{"compound": "tetragonal LaMoO4", "space_group": "I41/a, tetragonal", "method": "PET-OMat-S (machine-learned potential)", "V/N [Å³ per atom]": 14.5}
{"compound": "tetragonal CrCo2Ge", "space_group": "P4/mmm, tetragonal", "method": "r²SCAN", "V/N [Å³ per atom]": 11.6}
{"compound": "triclinic Au3IrOF4", "space_group": "P-1, triclinic", "method": "r²SCAN", "V/N [Å³ per atom]": 15.2}
{"compound": "monoclinic Li7VAs4", "space_group": "C2/c, monoclinic", "method": "r²SCAN", "V/N [Å³ per atom]": 17.8}
{"compound": "cubic GdIr2", "space_group": "Fd-3m, cubic", "method": "r²SCAN", "V/N [Å³ per atom]": 18.0, "lab value": "volume 17.93 Å³/atom (diffraction)"}
{"compound": "cubic TaMo7", "space_group": "Im-3m, cubic", "method": "r2SCAN-L", "V/N [Å³ per atom]": 16.1}
{"compound": "rhombohedral Ca2CoWO6", "space_group": "R3, rhombohedral", "method": "r2SCAN+U", "V/N [Å³ per atom]": 11.8, "lab value": "Ca2CoWO6 (P21/c): volume 11.67 Å³/atom (diffraction)"}
{"compound": "monoclinic TlPaTiO5", "space_group": "C2/c, monoclinic", "method": "r²SCAN", "V/N [Å³ per atom]": 17.3}